Calculations on tungsten(VI) oxide (WO3) [P212121] with DFT-r2SCAN yield a clamped-ion dielectric permittivity ε(∞) of 5.24, a frequency of the lowest Γ-point optical mode of 41 cm⁻¹, a max. Gamma-point phonon frequency (incl. LO/TO splitting) of 1076 cm⁻¹ and a mean polar phonon frequency of 132 cm⁻¹. Experimentally, WO3 (P21/c) has an electronic permittivity of 5 (300 K).
With DFT-r2SCAN, we obtain for β-silicon nitride [P63/m] a clamped-ion dielectric permittivity ε(∞) of 4.00, a wavenumber of the softest optical phonon of 185 cm⁻¹, a max. Gamma-point phonon frequency (incl. LO/TO splitting) of 1145 cm⁻¹ and a Pekar factor 1/ε_∞ − 1/ε_0 of 0.1199. Measurements on Si3N4 (P63/m) find an electronic permittivity of 4.
With DFT-HSE06, we obtain for AlCu2LaS4 [I222] a clamped-ion dielectric permittivity ε(∞) of 6.79, an optical refractive index of 2.61, a birefringence of 0.114, a normal-incidence reflectivity from ε_∞ of 0.198 and an electronic polarizability of 24.7 Å³ per formula unit.
With DFT-HSE06, we obtain for KN2SO2F5 [P21/m] a clamped-ion dielectric permittivity ε(∞) of 2.18, an optical refractive index of 1.48, a birefringence of 0.155, a normal-incidence reflectivity from ε_∞ of 0.037 and an electronic polarizability of 9.37 Å³ per formula unit.